According to a learned potential, harmonic, on a structure that the potential relaxed and DFT didn't, Li2ScRhSi2 (space group P-1) has an edge ratio ν_high/ν_low of the lowest-lying vibrational band gap predicted by an ML potential (1 for a gapless spectrum) of 1.04, an E_ZP (ML potential) of 48.9 meV atom⁻¹ and a vibrational contribution to the entropy at T = 298 K (ML potential) of 143.4 J/(mol K).
At the PBEsol, harmonic level, InBAs2 (space group I-42d) shows a lowest phonon gap edge ratio ω_top/ω_bottom in PBEsol (1 for a gapless spectrum) of 2.03, a zero-point vibrational energy calculated with PBEsol of 48.3 meV atom⁻¹, a S_vib (298 K, PBEsol) of 111.6 J/(mol K) and a harmonic C_v(298 K) from PBEsol of 84.8 J/(mol K).
According to a learned potential, quasi-harmonic to first order, at constant pressure, on a structure that the potential relaxed and DFT didn't, PdYSi (space group Pnma) has a constant-pressure heat capacity at 300 K from a machine-learning potential of 71.1 J/(mol K).
According to PBEsol, 3R-CuInO₂ has a lowest q = 0 optical phonon frequency ν_opt (minus sign if imaginary) of 125.0 cm⁻¹, an α_V/3 (300 K) of 4.085 10⁻⁶/K, a linear thermal expansion coefficient perpendicular to the c axis at 300 K of 4.986 10⁻⁶/K, a Grüneisen parameter at 300 K of 0.636, a heat capacity C_p at 300 K of 80.80 J/(mol K) and a S_298.15 of 96.92 J/(mol K).
At the r2SCAN+rVV10, quasi-harmonic to first order, at constant pressure, with the electrons' part, if any level, Be₂EuLi₂Ge₂ (space group R3̄m) shows a r2SCAN isobaric heat capacity at 300 K of 152.6 J/(mol K).
According to PBEsol, rutile HfO2 (space group P42/mnm) has an α_V/3 (300 K) of 2.467 10⁻⁶/K, a Grüneisen parameter at 300 K of 0.645, a heat capacity C_p at 300 K of 57.81 J/(mol K) and a S_298.15 of 60.90 J/(mol K). Measurements on HfO2 (P21/c) find a heat capacity of 60.3 J/(mol K) (298.15 K, evaluated compilation). Measurements on HfO2 (hafnia) find a standard entropy of 14.18 cal/(mol K) (298.15 K). Measurements on HfO2 (phase not stated) find a linear thermal expansion coefficient of 6.45 10⁻⁶/K (293 to 1973 K).
According to PBEsol, quasi-harmonic to first order, at constant pressure, FeLaPO (space group P4/nmm) has a constant-pressure heat capacity at 300 K calculated with PBEsol of 86.8 J/(mol K).
According to r2SCAN+U, quasi-harmonic to first order, at constant pressure, with the electrons' part, if any, MnO₂ (space group Pbca) has a C_p(300 K) from r2SCAN+U of 52.5 J/(mol K). In the lab, MnO2 (pyrolusite, P42/mnm) shows a heat capacity of 54.14 J/(mol K) (298 K).
According to PBEsol+DMFT at 600 K, O3-TiNaO₂ (double counting: following, kelvin: 600) has a spectral weight on magnetic ions normalised to the total at the poorer edge of the DMFT energy gap, assigned 0 if there is no gap or a broad band sets it of 0.0 % and an electronic heat capacity coefficient by DMFT of 9.6 mJ/(mol K²).
According to a learned potential, harmonic, on a structure that the potential relaxed and DFT didn't, TaKTe₂ (space group P6̄m2) (element: Te) has an edge ratio ν_high/ν_low of the lowest-lying vibrational band gap predicted by an ML potential (1 for a gapless spectrum) of 1, an E_ZP (ML potential) of 24.5 meV atom⁻¹, a vibrational contribution to the entropy at T = 298 K (ML potential) of 155.6 J/(mol K), a Te phonon band center (MLIP) of 134 cm⁻¹ and an rms displacement of Te along one axis at 298 K from a machine-learned potential of 0.083 angstrom.
At the PET-OMAD-S (machine-learned potential) level, fcc Pd shows an α_V/3 (300 K) of 13.08 10⁻⁶/K, a Grüneisen parameter at 300 K of 2.968, a heat capacity C_p at 300 K of 24.66 J/(mol K) and a S_298.15 of 35.53 J/(mol K). Experimentally, it has a linear thermal expansion coefficient of 11.8 10⁻⁶/K (273 to 373 K), a Grüneisen parameter of 2.23 (fcc, 298 K, from expansion, compressibility and heat capacity), a heat capacity of 26.1 J/(mol K) (293 K) and a standard entropy of 8.9 cal/(mol K) (298 K).
According to PET-OMAD-S (machine-learned potential), AlLiTe₂ (space group I4̄2d) has a lowest q = 0 optical phonon frequency ν_opt (minus sign if imaginary) of 44.17 cm⁻¹, an α_V/3 (300 K) of 12.94 10⁻⁶/K, a Grüneisen parameter at 300 K of 0.874, a heat capacity C_p at 300 K of 91.80 J/(mol K) and a S_298.15 of 142.80 J/(mol K).